{"compound": "MnMo6Se8 Chevrel phase", "method": "DFT (r2SCAN)", "volume [Å³/atom]": 20.5}
{"compound": "SrAl2O4", "space_group": "P21", "method": "AM05", "volume [Å³/atom]": 13.8, "observed": "volume = 13.71 Å³/atom (diffraction)"}
{"compound": "tetragonal Au4HfPd4", "space_group": "I4/mmm, #139", "method": "DFT (r2SCAN)", "volume [Å³/atom]": 16.5}
{"compound": "triclinic Pb2S3Sn2Te", "space_group": "P-1, #2", "method": "DFT (PBEsol)", "remark": "doubtful: it relaxed to a cell whose proportions differ from the given one's by over 8%", "volume [Å³/atom]": 26.3}
{"compound": "monoclinic BrInPbSe2", "space_group": "P21/m, #11", "method": "r²SCAN+rVV10", "volume [Å³/atom]": 30.5}
{"compound": "triclinic AuN2Te", "space_group": "P-1, #2", "method": "r²SCAN+rVV10", "volume [Å³/atom]": 25.8}
{"compound": "HgPb3S2Se2", "space_group": "Pmm2", "method": "PET-OMat-S (machine-learned potential)", "volume [Å³/atom]": 28.4}
{"compound": "tetragonal Li3PTe4", "space_group": "I-42m, #121", "method": "DFT (PBEsol)", "remark": "doubtful: it relaxed to a cell whose proportions differ from the given one's by over 8%", "volume [Å³/atom]": 28.4}
{"compound": "tetragonal CdS2Zn", "space_group": "P-4m2, #115", "method": "r²SCAN+rVV10", "volume [Å³/atom]": 22.0}
{"compound": "monoclinic O6ThTiZr", "space_group": "Cm, #8", "system": "-0.8% axial strain in the [100] direction", "method": "DFT (r2SCAN)", "volume [Å³/atom]": 13.8}
{"compound": "rhombohedral Ac3CeCs4S8", "space_group": "R-3m, #166", "method": "r²SCAN+rVV10", "volume [Å³/atom]": 33.8}
{"compound": "OZn", "method": "DFT (PBEsol)", "volume [Å³/atom]": 11.8, "observed": "volume = 11.80 Å³/atom (diffraction)"}